Computed values

Formula & Space group & System & Theory & Remark & Result & measured \\
\hline
a-Ge0.34Sb0.34Se0.32 & - & - & r2SCAN with HSE06's shift & a learned potential made the glass & refractive index n at λ = 1550 nm 4.799 & - \\
yttrium manganese palladium oxide (Y2MnPdO6) & P2_1/c, monoclinic & - & r2SCAN+U & - & calculated minimum direct band gap 0.96 eV & - \\
Si9C & R3m, rhombohedral & - & r2SCAN+rVV10+SOC & - & N(E) within ~0.2 eV of E_F 0.033 states/eV per atom & - \\
TiNiSi-type PtTiGe & - & - & r2SCAN + spin-orbit coupling & The undoped crystal's own electrons and holes change the coefficient by 10 μV/K or more up to 10²⁰ per cm³ at 300 K, up to 10²¹ at 600 K and up to 10²¹ at 900 K, and the second set's often at heavier doping and lower temperature too. Those values hang on the overlap, and on giving electrons and holes the same relaxation time. HSE06 gives these bands no gap & intrinsic Seebeck coefficient at room temperature 25 μV K⁻¹; intrinsic Seebeck coefficient at 600 K 13 μV K⁻¹; intrinsic Seebeck coefficient at 900 K 12 μV K⁻¹ & - \\
SnB2O3F2 & P31m & sheet, 3 layers & rVV10 & - & cleaving energy 2.71 J/m2 & - \\
La2MgIn9 intermetallic & P4/mmm, tetragonal & - & r²SCAN & - & NN In–In separation 3.16 Å; d_NN(Mg–In) 3.16 Å; d_NN(La–In) 3.37 Å & - \\
MoP2 & Cmc21 & +6.75% shear strain between [001] and [010] & r²SCAN & - & mean nearest-neighbour (NN) spacing 2.258 Å; min. Mo–1NN distance 2.453 Å; longest center-to-vertex distance in the Mo coordination polyhedron 2.585 Å & - \\
Y3PtAg2 & P4/mmm & - & MACE-MPA-0 (machine-learned potential) & - & single-crystal elastic constant C44 30.81 GPa; Poisson's ratio (Voigt–Reuss–Hill average) 0.316; isotropic aggregate V_P 3.742 km s⁻¹; polycrystalline shear wave velocity 1.941 km s⁻¹; Debye characteristic temperature from elastic data 226.3 K & - \\
copper indium aluminum sulfide (Cu2InAlS4) & I-42m, tetragonal & substitutional magnesium impurity at the copper site, in the growth that favours it most & r2SCAN with HSE06 band edges & - & defect formation energy with E_F halfway between the VBM and CBM 0.35 eV & - \\
CaGe4O9 & C2 & - & HSE & - & calculated minimum direct band gap 5.18 eV; calculated band gap including spin-orbit coupling 5.18 eV; ρ 4.63 g/cm^3; energy above the convex hull of competing phases 23 meV/atom & CaGe4O9 (hexagonal): density = 4.61 g/cm³ \\
α-GaCuO2 & - & substitutional phosphorus impurity at the gallium site, 25% P & HSE12s & - & calculated maximum gap around the Fermi energy 2.545 eV; calculated occupied-unoccupied gap 2.545 eV & undoped GaCuO2 (R-3m): band gap = 2.55 eV (powder, optical absorption) \\
GeAsSe & Pnna & neutral Se vacancy, Se-rich & r2SCAN+rVV10 & - & unrelaxed defect formation energy 2.37 eV; total moment difference (final − initial) 0.0 Bohr magnetons & - \\
AgInB2F8 & P-3, trigonal & - & r²SCAN & - & d_NN(B–F) 1.40 Å; d_NN(Ag–F) 2.47 Å; d_NN(In–F) 2.96 Å & - \\
Mn3Ir intermetallic & Cmcm, orthorhombic & - & r²SCAN & - & shear modulus G 76.5 GPa; Young's modulus 194 GPa; ν 0.27; ρ 10.6 g/cm^3; hydrostatic bulk modulus 138 GPa; universal anisotropy index (5G_V/G_R + K_V/K_R − 6) 0.35 & Mn3Ir (L12 (AuCu3 type), Pm-3m): density = 11070 kg/m³, or 11.07 g/cm³ \\
Hf4MnIr3 & I4/mmm & - & r²SCAN & - & Bader partial charge averaged over Hf sites 1.66 e; Bader partial charge averaged over Mn sites -0.56 e; Bader partial charge averaged over Ir sites -2.03 e & - \\
barium silver fluoride (Ba2AgF8) & Immm, orthorhombic & - & r²SCAN & - & square root of the a-axis mean-square displacement of Ag at 298 K 0.107 Å; Ag rms displacement from equilibrium along b, ⟨u_b²⟩^(1/2), at 298 K 0.094 Å; rms displacement of Ag along c at 298 K 0.100 Å; square root of the a-axis mean-square displacement of Ba at 298 K 0.100 Å; Ba rms displacement from equilibrium along b, ⟨u_b²⟩^(1/2), at 298 K 0.097 Å; rms displacement of Ba along c at 298 K 0.109 Å & - \\
Ta8MoN9 & R3m & - & r²SCAN & - & ρ 14.41 g/cm^3; energy above the convex hull of competing phases 27 meV/atom; cohesion energy 7.48 eV per atom; DOS at the Fermi level 0.10 per eV per atom & - \\
zinc-blende SiGe & - & phosphorus–phosphorus complex (P_Si–P_Si), an ordered alloy & HSE & P_Si–P_Si can rearrange into a lower defect; P_Si(+1) can rearrange into a lower defect & binding energy E_b (E_F at the CBM, positive if bound) -0.11 eV; binding energy E_b (neutral defects, positive if bound) -0.11 eV & - \\
BaTiIr intermetallic & P4/nmm, tetragonal & - & r²SCAN & - & total DOS at the Fermi energy calculated with SOC 1.26 per eV per atom & - \\
Ba5Nb2O11 & C2/c, monoclinic & - & r²SCAN & - & magnetic moment per atom 0.00 μB/atom & - \\
Ti2Co2Sn intermetallic & R-3m, rhombohedral & - & r²SCAN & - & shear modulus G 75.4 GPa; Young's modulus 191 GPa; ν 0.27; ρ 7.60 g/cm^3; hydrostatic bulk modulus 136 GPa; universal anisotropy index (5G_V/G_R + K_V/K_R − 6) 0.68 & - \\
Y2RhAl4Ge2 & I4/mmm & - & r²SCAN & - & reflectivity at 450 nm 46 %; reflectivity at 550 nm 44 %; reflectivity at 633 nm 43 %; reflectivity at 650 nm 43 % & - \\
ScZrRh2 & Fm-3m & - & WC & - & N(E) within ~0.2 eV of E_F 0.779 states/eV per atom; Fermi velocity averaged over the Fermi surface 4.260 10⁵ m/s & - \\
Sr3Ba3Sb2P4 & P-62m, hexagonal & - & r2SCAN+rVV10 & - & energy above hull (E_hull) 35 meV/atom; cohesion energy 3.91 eV per atom; ρ 4.30 g/cm^3; E_form (SOC) -1.220 eV per atom & - \\
strontium technetium oxide (SrTcO3) & Pnma, orthorhombic & at 300 K & r²SCAN & - & phonon frequency below which 50% of the heat is carried for a grain size of 100 nm 125 cm-1; phonon frequency below which 90% of the heat is carried for a grain size of 100 nm 572 cm-1 & - \\
Ba6Sb2AsTe & P2_1/c, monoclinic & - & r2SCAN+rVV10 & - & magnetization 0.026 T; spin polarisation at the Fermi level 89 % & - \\
zinc gallium chloride (ZnGa2Cl6) & C2/c, monoclinic & - & r2SCAN+rVV10 & - & Bader partial charge averaged over Zn sites 1.18 e; Bader partial charge averaged over Ga sites 1.13 e; Bader partial charge averaged over Cl sites -0.57 e & - \\
sodium hafnium fluoride (Na5Hf2F13) & C2/m, monoclinic & holes & HSE06 + spin-orbit coupling & The holes are so heavy that they may hop rather than move in bands, which the calculation assumes & largest ratio of power factor to scattering time at room temperature 16 ×10¹⁰ W/(m K² s); largest ratio of power factor to scattering time at 600 K 18 ×10¹⁰ W/(m K² s); largest ratio of power factor to scattering time at 900 K 18 ×10¹⁰ W/(m K² s) & - \\
Mo2O11P2 & Pnma, orthorhombic & substitutional tungsten impurity at the molybdenum site, site 4c at -0.0 0.25 0.22 & r2SCAN with HSE06 band edges & - & FWHM at room temperature of the luminescence from electron capture by a centre of charge +1 0.77 eV & - \\
C2H18N18 & P-1 & - & r2SCAN+rVV10 & - & energy above hull (E_hull) 263 meV/atom; cohesion energy 3.77 eV per atom; ρ 1.55 g/cm^3 & - \\
Y2O2Se & P-3m1, trigonal & - & a model fitted to full electron-phonon transport (PBEsol, on bands fitted to HSE06's, with spin-orbit coupling) & - & optimal orientation-averaged p-type S²σ from a model fitted to full e-ph matrix elements 3.4 μW/(cm K²) & - \\
CeNiAs & P-6m2 & - & r²SCAN & - & logarithmic derivative of the magnetic moment with respect to volume 0.91; hydrostatic bulk modulus 99.4 GPa & - \\